Calculated properties

Within HSE06, Lu3FeO6 in Amm2 is found to have a calculated energy band gap of 3.75 eV.

Within GGA-PBE, Ba2Rh in R-3m is found to have a net spin moment of 0.00 μB per atom.

ZnTe was studied in MACE-MPA-0 (machine-learned potential), where its volume per atom equals 29.9 Å3/atom. Experiment gives it a volume of 28.22 Å³/atom (diffraction).

Within GGA-PBEsol, GeSi3O8 in P2/m (+1% biaxial strain in the (001) plane) is found to have an electron band mass of 0.42 m_0.

Within r²SCAN, Cs3PO3S in P21/m is found to have a volume per atom of 24.8 Å3/atom.

Al4AsP3 in P-43m was studied in GGA-PBEsol, where its electron band mass equals 0.29 m_0.

Within r²SCAN+rVV10, Ag9GaS6 in P213 is found to have a volume per atom of 19.7 Å3/atom.

Within HSE06, Li2AlCrO4 in R-3m is found to have a volume per atom of 8.3 Å3/atom.

Within r²SCAN, LuZrPd2 in Fm-3m is found to have a volumetric mass density of 10.32 g/cc, an energy relative to the most stable decomposition products of 74 meV/atom, a cohesive energy (E_coh) of 5.30 eV atom⁻¹ and a DOS at the Fermi level of 0.69 per eV per atom.

Within r²SCAN+U+rVV10, cubic spinel CaFe2O4 is found to have a formation enthalpy of -2.11 eV atom⁻¹. In the lab, CaFe2O4 (Pnma) shows a formation enthalpy of -363.47 kcal/mol, or -2.2517 eV/atom (single crystal, 298 K).

zinc-blende BN (-1.5% axial strain in the [110] direction) was studied in PET-OMat-S (machine-learned potential), where its volume per atom equals 5.9 Å3/atom. Measurements on unstrained BN (F-43m) find a volume of 5.91 Å³/atom (diffraction).

Within GGA-PBEsol, D022 TaAl3 (under biaxial strain of -2.4% in the (110) plane) is found to have an out-of-plane strain normal to (110) of 0.807 %.

Co2FeSb3O12 in P21212 was studied in r²SCAN+U, where its maximum atomic magnetic moment μ_max equals 3.93 μB, its Js equals 0.00 T and its E(lowest non-FM order) − E(FM) equals -117 meV per magnetic atom.

Within GGA-PBEsol, B2AlP2As in P3m1 is found to have a volumetric mass density of 3.536 g/cc, an average nearest-neighbour interatomic distance of 2.072 Å, a lattice constant a of 3.345 Å, a lattice parameter c of 8.988 Å and a mean bond length between the B site and its 4 nearest neighbours of 2.027 Å.

Within HSE06, WO3 in P21/c is found to have a calculated minimum direct energy gap of 3.24 eV. In the lab, WO3 (monoclinic, P21/c) shows a band gap of 2.8 eV.

Within r²SCAN+rVV10, NaAuS in Fddd is found to have a volumetric mass density of 6.27 g/cc, an energy relative to the most stable decomposition products of -10 meV/atom and a cohesive energy (E_coh) of 3.42 eV atom⁻¹.